SevenNet-0 (machine-learned potential) predicts that WMnFeAl [F-43m] (+2% biaxial strain in the (001) plane) has a volume of 13 Å³/atom. HSE06 gives ZnTe [P63/mmc, no. 194] (under 2 GPa) a volume of 28 Å³/atom. In experiments on ZnTe (F-43m) at ambient pressure, the volume is 28.08 Å³/atom (diffraction). r2SCAN gives Pd2Be3Si [R-3m, no. 166] a volume of 11 Å³/atom. r2SCAN predicts that CaZnSnN2 [P21/m] has a volume of 15 Å³/atom. r2SCAN predicts that Li2Au4AlSn [R-3m, no. 166] has a volume of 17 Å³/atom. r2SCAN predicts that RhPdAl2 [P4/mmm, no. 123] has a volume of 14 Å³/atom. HISS gives ordered CdSn0.5Si0.5As0.5Sb1.5 [P1, no. 1] a volume of 30 Å³/atom. r2SCAN predicts that Ir5PdAl6 [Cmmm] has a volume of 14 Å³/atom. r2SCAN gives CdAlSbTe [R3m, no. 160] a volume of 32 Å³/atom. r2SCAN gives Na3CoCr3Se8 [R-3m, no. 166] a volume of 21 Å³/atom. PBEsol gives InAl3P3N [P3m1] a volume of 19 Å³/atom. rVV10 gives Zr2PS2 [C2/m] a volume of 21 Å³/atom. r2SCAN+rVV10 predicts that Sn2ZnO3 [P21/m, no. 11] has a volume of 17 Å³/atom. AM05 gives wurtzite AlP [P63mc, no. 186] a volume of 21 Å³/atom. r2SCAN gives CsKAgAs [Ama2, no. 40] a volume of 34 Å³/atom. r2SCAN predicts that Nb2V4Co3C3 [C2/c, no. 15] has a volume of 11 Å³/atom. r2SCAN+rVV10 predicts that NbSe2Cl2 [P-1, no. 2] has a volume of 24 Å³/atom. Experiment gives it a volume of 23.68 Å³/atom (diffraction). r2SCAN gives MgSnP14 [Pnma, no. 62] a volume of 22 Å³/atom. PBEsol gives GaAl4N2P3 [I-4m2, no. 119] ((001) plane strained biaxially by -1.6%) a volume of 16 Å³/atom. r2SCAN gives ordered MgYCuAs1.5P0.5 [Cm, no. 8] a volume of 20 Å³/atom. RPBE gives NaB3O5 [P21/c, no. 14] a volume of 12 Å³/atom. Experimentally, NaB3O5 (P21/c) has a volume of 11.12 Å³/atom (diffraction). r2SCAN gives Sc3CuSn3 [C2/m, no. 12] a volume of 22 Å³/atom. PET-OMAD-S+D3(BJ) (machine-learned potential) predicts that InGaMgO4 [R3m, no. 160] ((0001) plane strained biaxially by -1.6%) has a volume of 11 Å³/atom. r2SCAN+rVV10 gives tetragonal BaZn2As2 a volume of 23 Å³/atom. Measurements on BaZn2As2 (Pnma) find a volume of 23.19 Å³/atom (diffraction). r2SCAN+rVV10 gives Rb2Si2S5 [C2/c, no. 15] a volume of 27 Å³/atom. MACE-MPA-0 (machine-learned potential) gives La4Pd3Rh [P-1, no. 2] ((001) plane strained biaxially by +1%) a volume of 26 Å³/atom. r2SCAN+rVV10 gives Rb2TiI4F2 [C2/m, no. 12] a volume of 34 Å³/atom. r2SCAN predicts that Co4Pd [R-3m, no. 166] has a volume of 12 Å³/atom. r2SCAN predicts that CoZnSn [Ama2] has a volume of 17 Å³/atom. MEAM (force field) predicts that MoPt4 [I4/m, no. 87] ((001) plane strained biaxially by +1.2%) has a volume of 15 Å³/atom. r2SCAN predicts that ZrSnO4 [Cmmm, no. 65] has a volume of 12 Å³/atom. r2SCAN gives Cs4Pb9 [P21/c, no. 14] a volume of 47 Å³/atom.